DFT results

| compound | space group | system | functional | atomic volume [Å³ per atom] | measured |
|---|---|---|---|---|---|
| BiO2 | #15 | uniaxial strain ε = +3% along [001] | r2SCAN+D4 | 14 | unstrained BiO2 (C2/c): volume = 13.98 Å³/atom (diffraction) |
| Al4Zr3 | #71 | - | SOGGA11 | 19 | - |
| WTa2Si6 | #21 | - | r2SCAN | 14 | - |
| WMoN4 | #187 | 1/1 SL | PBEsol | 9 | - |